DFT results

Formula; Symmetry; Case; observed; Method; Remark; Result
LaY3O6; R3; Sr substituting for La, 1 in 4; -; r2SCAN meta-GGA; -; "lattice constant a 5.894 Å; lattice constant c 15.19 Å; average distance from the impurity site to the 6 nearest atoms 2.545 Å; relative variation of the volume per atom 0.172 %"
RbSn2VF8; P-1, triclinic; -; -; HSE06 hybrid DFT; -; calculated Eg 3.3 eV
Ba2AuIn3; Cm; -3% biaxial strain in the (001) plane; -; HSE06 hybrid DFT; -; volume per atom 30 A^3/atom
AlSb(110)/CdSnAs2(110) junction, lattice match 4; -; -; -; r2SCAN+rVV10 with dielectric-dependent hybrid r2SCAN band edges; this method missed its lab check; "hole barrier from AlSb into CdSnAs2 0.13 eV; electron barrier from CdSnAs2 into AlSb 1.62 eV"
CdHg5S6; P1; neutral Hg-on-S antisite (next to 2 Hg), 24-atom cell, from the pure elements; -; r2SCAN+D4; -; ΔEf 1.9 eV
Sr2Te2S5; P-1, triclinic; -; -; r2SCAN+rVV10; -; "calculated lowest direct bandgap 1.01 eV; calculated band gap with SOC 0.70 eV"
Zn2MnO3; Pmc21, orthorhombic; -; -; r2SCAN meta-GGA; -; volume per atom 12 A^3/atom
LiMnAlF6; P321, trigonal; -; -; r2SCAN+U; -; "elastic shear modulus 35 GPa; Young's modulus 92 GPa"
PdZnAl; I4mm, tetragonal; -; -; r2SCAN meta-GGA; -; volume per atom 14 A^3/atom
LiScRhBi; F-43m, cubic; -; -; DFT (PBEsol); -; "mass density 8.83 g cm⁻³; energy relative to the most stable decomposition products 34 meV atom⁻¹"
ScGeSbO6; P42nm; Zr on Sc's site, in the growth that favours it most; -; r2SCAN with HSE06 band edges; further charges may be stable; E_form (EF at midgap) -0.04 eV
GaUF6; Fm-3m, cubic; -; -; r2SCAN+U shifted to the HSE06 gap; -; "lowest photon energy with direct absorption coefficient α_dir ≥ 10 μm⁻¹ 3.68 eV; direct contribution to the absorption coefficient at 589 nm 0.00 per μm; theoretical maximum power conversion efficiency of a 0.5 μm thick solar cell from direct absorption 0.9 %"
Sr5Ag; P4/mmm; -1% biaxial strain in the (100) plane; -; TM; -; DOS within ~0.2 eV of EF 1.140 states/eV per atom
CsYZnSe3; Cmcm, orthorhombic; on the r2SCAN+rVV10 structure; band gap = 2.29 eV ((001) face, optical); HSE06 hybrid DFT; -; calculated lowest direct bandgap 3.12 eV
NaMoP2O7; P21/c, monoclinic; -; -; r2SCAN+U shifted to the HSE06 gap; -; "index of refraction at 7° to the a-axis for a wavelength of 589 nm 1.73; RI at 589 nm (along b) 1.76; 589 nm index of refraction with vibration direction nearly normal to (001) 1.76"
PtIr2Cu; P4/mmm, tetragonal; -; -; PET-OMat-S (machine-learned potential); -; bulk elastic modulus 244 GPa